Computed values

Crystal & Space group & System & Theory & Remark & Result & experiment \\
\hline
triclinic MgBe3P2N6 & P1 & - & PET-OMAD-S (machine-learned potential) & - & orientation-averaged linear thermal expansion coefficient αL(300 K) 4.599 ×10⁻⁶ K⁻¹; mode-averaged Grüneisen parameter at T = 300 K 1.042; constant-pressure heat capacity at 300 K 164.0 J/(mol K); S at 298.15 K 101.59 J/(mol K) & - \\
Zr2Ga3 & Fdd2 & - & r²SCAN & - & vibrational entropy S_vib at T = 50 K 12.5 J/(mol K); vibrational entropy S_vib at T = 100 K 52.0 J/(mol K); vibrational entropy S_vib at T = 200 K 120.0 J/(mol K); vibrational entropy S_vib at T = 298 K 165.5 J/(mol K); vibrational entropy S_vib at T = 600 K 250.5 J/(mol K); vibrational entropy S_vib at T = 1000 K 313.5 J/(mol K) & - \\
rhombohedral ScPd3Au3 & R-3 & - & r²SCAN & - & E above hull 60 meV atom⁻¹; atomisation energy per atom 4.30 eV atom⁻¹; N(EF) 0.46 per eV per atom; bare electronic specific heat coefficient γ 7.56 mJ/(mol K²); volumetric mass density 13.65 g/cm^3; formation enthalpy with spin-orbit coupling -0.502 eV atom⁻¹ & - \\
orthorhombic NiAgIn2 & Imm2 & - & r²SCAN & - & E above hull 102 meV atom⁻¹; atomisation energy per atom 3.14 eV atom⁻¹; N(EF) 0.47 per eV per atom; bare electronic specific heat coefficient γ 4.44 mJ/(mol K²); volumetric mass density 8.74 g/cm^3 & - \\
cubic MgRhAgIn & F-43m & - & r²SCAN & - & E above hull 53 meV atom⁻¹; atomisation energy per atom 3.45 eV atom⁻¹; N(EF) 0.42 per eV per atom; bare electronic specific heat coefficient γ 3.96 mJ/(mol K²); volumetric mass density 8.56 g/cm^3 & - \\
tetragonal Zr2RuIr3Si4 & P-4m2 & - & r²SCAN & - & E above hull 40 meV atom⁻¹; atomisation energy per atom 6.73 eV atom⁻¹; N(EF) 0.40 per eV per atom; bare electronic specific heat coefficient γ 9.5 mJ/(mol K²); volumetric mass density 10.27 g/cm^3; formation enthalpy with spin-orbit coupling -0.951 eV atom⁻¹ & - \\
Ti2Fe3Sn2 & R3m & - & r²SCAN & - & E above hull 85 meV atom⁻¹; atomisation energy per atom 4.39 eV atom⁻¹; N(EF) 0.70 per eV per atom; bare electronic specific heat coefficient γ 11.55 mJ/(mol K²); volumetric mass density 7.26 g/cm^3; formation enthalpy with spin-orbit coupling -0.125 eV atom⁻¹ & - \\
BaCaRu2O6 & Pmn21 & at 7.5 GPa & PBEsol+DMFT & - & γel 62.53 mJ/(mol K²) & - \\
cubic MnGe & P213 & uniaxial strain ∥ [001]: +1.5% & PBEsol+DMFT & - & γel 21.22 mJ/(mol K²) & unstrained MnGe (P213): Sommerfeld coefficient 16 mJ/(mol K²) \\
CoHfSnO6 & P321 & - & PET-OMat, harmonic, on a structure that the potential relaxed and DFT didn't & - & upper edge divided by lower edge of the lowest-frequency gap in the phonon spectrum computed with a machine-learning force field (1 without a gap) 1.02; zero-point energy from a machine-learned potential 68.0 meV atom⁻¹; vibrational entropy at 298 K from a machine-learning potential 165.6 J/(mol K) & - \\
amorphous Ge36Te42Se22 & - & - & r2SCAN+rVV10 & a learned potential made the glass & vibrational entropy at 300 K 5.33 k_B per atom; zero-point energy 23.1 meV atom⁻¹ & - \\
triclinic CuC2S2O6F6 & P-1 & - & r2SCAN+rVV10 & - & CV at 50 K 71 J/(mol K); CV at 100 K 133 J/(mol K); CV at 200 K 214 J/(mol K); CV at 298 K 269 J/(mol K); CV at 600 K 357 J/(mol K); CV at 1000 K 396 J/(mol K) & - \\